Simulation summary

crystal & space group & system & measured & method & remark & result \\
\hline
Zn2AuRh & P4/mmm, no. 123 & - & - & DFT (r2SCAN) & - & electrical resistivity along the a axis at room temperature 7.9 μΩ cm; electrical resistivity along the c axis at room temperature 6.4 μΩ cm \\
SnRhCuS4 & Imma, no. 74 & at 600 K & - & DFT (r2SCAN) & - & lattice thermal conductivity along the a axis 3.6 W/m-K; b-axis lattice thermal conductivity 3.3 W/m-K; κph ∥ c 3.4 W/m-K \\
V2Mg2O7 & C2/c, no. 15 & - & - & DFT (r2SCAN) & - & frequency of the strongest IR mode 717 1/cm; intensity of the strongest IR band 3231 km/mol; total infrared intensity 10005 km/mol; maximum polar-mode LO frequency ωLO 1024 1/cm \\
C17H15N7O & P-1, no. 2 & - & - & r²SCAN+rVV10 & - & energy offset between the first and second valence bands 0.01 eV \\
VPb2CsI8 & P-1, no. 2 & - & - & r²SCAN+U+rVV10 & - & principal EFG component Vzz at the Cs site -3.09 ×10²¹ V/m²; EFG asymmetry (Cs) 0.94; Cs quadrupolar coupling magnitude 0.256 MHz; highest ν_NQR(Cs) 0.050 MHz; principal EFG component Vzz at the Pb site -5.96 ×10²¹ V/m²; EFG asymmetry (Pb) 0.94 \\
Zn3Cu2NiHf3 & P-62m, no. 189 & - & - & DFT (r2SCAN) & - & ρλ product along the least favorable axis 35.2 ×10⁻¹⁶ Ω m² \\
Ag3PO4 & C2/c & (10-1) surface, ending in half a plane of Ag over O, from the bulk band edges & - & hybrid DFT (HSE06) & - & CBM depth below vacuum 4.1 eV \\
SiGe (110) with a Ti3Au overlayer & - & - & - & DFT (r2SCAN) & - & specific interface energy γi -0.04 J/m^2 \\
ZnCO3 & Pnma, no. 62 & at 300 K & - & DFT (r2SCAN) & - & upper cut-off frequency enclosing 50% of the integrated spectral thermal conductivity κ(ω) 75 1/cm; upper cut-off frequency enclosing 90% of the integrated spectral thermal conductivity κ(ω) 201 1/cm \\
Zn0.3125Cd0.6875Se/Zn0.5Mg0.5Se heterojunction (substrate: InP(001)) & - & - & - & HSE06 + spin-orbit coupling & - & band offset CBM(Zn0.5Mg0.5Se) − CBM(Zn0.3125Cd0.6875Se) 0.801 eV; band offset VBM(Zn0.3125Cd0.6875Se) − VBM(Zn0.5Mg0.5Se) 0.406 eV; theoretical band gap of Zn0.3125Cd0.6875Se 1.56 eV; theoretical band gap of Zn0.5Mg0.5Se 2.76 eV \\
Ta4C2AsP & P-6m2, no. 187 & - & - & DFT (r2SCAN) & - & per-atom electron population of the occupied Ta(5d) states 4.0; centroid of the occupied Ta 5d PDOS (EF = 0) -4.31 eV; per-atom electron population of the occupied C(2p) states 3.3; centroid of the occupied C 2p PDOS (EF = 0) -5.41 eV; per-atom electron population of the occupied As(4s) states 1.5; centroid of the occupied As 4s PDOS (EF = 0) -12.45 eV \\
Cr2B3 & Cmcm & +0.5% uniaxial strain along [010] & - & DFT (r2SCAN) & - & maximum distance from B to its first-shell neighbors 1.765 Å; average transverse strain -0.105 % \\
CsZn4As3 & P4/mmm & - & volume 23.08 Å³/atom (200 K, diffraction) & DFT-LDA & - & average volume per atom 22 Å^3/atom \\
sphalerite (ZnS) & - & Si on the S site, 1 in 16 & - & DFT-LDA & doubtful: it includes the strain energy of another functional's geometry & substitution energy E_sub 5.1 eV \\
ZrAlCuS4 & Imma, no. 74 & n-type carriers & - & HSE06 + spin-orbit coupling & - & highest power factor normalised by the relaxation time at room temperature 3.2 ×10¹⁰ W/(m K² s); highest power factor normalised by the relaxation time at 600 K 10 ×10¹⁰ W/(m K² s); highest power factor normalised by the relaxation time at 900 K 20 ×10¹⁰ W/(m K² s) \\
SnGaTi4N2 & P-6m2, no. 187 & - & - & DFT (r2SCAN) & - & formation enthalpy -1.2 eV per atom \\
ZnSiP & C2/m, no. 12 & - & - & HSE06 + spin-orbit coupling & - & zero-doping Seebeck coefficient at room temperature in the third most conductive principal direction -6 μV/K; zero-doping Seebeck coefficient at 600 K in the third most conductive principal direction -67 μV/K; zero-doping Seebeck coefficient at 900 K in the third most conductive principal direction -172 μV/K \\
TiBO3 & C2/c, no. 15 & - & - & r²SCAN+U & - & rms displacement of Ti along the a axis at 298 K 0.061 Å; u_rms(Ti) along b at 298 K 0.061 Å; rms displacement of Ti along c at 298 K 0.061 Å; rms displacement of B along the a axis at 298 K 0.065 Å; u_rms(B) along b at 298 K 0.063 Å; rms displacement of B along c at 298 K 0.071 Å \\
ErKO2 & R-3m, no. 166 & - & - & DFT (r2SCAN) & without LO-TO splitting & top zone-centre optical mode 496 1/cm \\
TiGdO3Cl & C2/m, no. 12 & - & - & DFT (r2SCAN) & - & energy above the hull (EAH) 0.0 meV atom⁻¹; E_coh 6.46 eV per atom; ρ_calc 5.23 g/cc \\
Fe4As5O13 & P-1, no. 2 & - & - & r²SCAN+U & - & Pugh ratio (K/G) 1.65; longitudinal wave velocity 4.51 km/s; shear-wave speed cs 2.61 km/s; average speed of sound 2.89 km/s; Debye temperature 360 K; κ_min 0.94 W/m-K \\
Cu3PSe3S & Cm, no. 8 & holes in the valence band & - & r²SCAN + spin-orbit coupling & The undoped crystal's own electrons and holes change the coefficient by 10 μV/K or more up to 10¹⁹ per cm³ at 600 K and up to 10²⁰ at 900 K, and the second set's often at heavier doping and lower temperature too. Those values, of which some even have their sign reversed, hang on the gap, and on giving electrons and holes the same relaxation time. r2SCAN usually makes a gap too narrow. HSE06 gives these bands a gap of 1.10 eV & maximum power factor divided by relaxation time at room temperature with a Seebeck coefficient magnitude of at least 100 μV/K 18 ×10¹⁰ W/(m K² s) \\
Zn3CdSeTe3 & Pmm2, no. 25 & - & - & DFT (r2SCAN) & - & formation enthalpy -0.6 eV per atom \\
Mn2ZnO8 & P-3, no. 147 & - & - & r²SCAN+rVV10 & - & CBM effective mass 2.00 m0 \\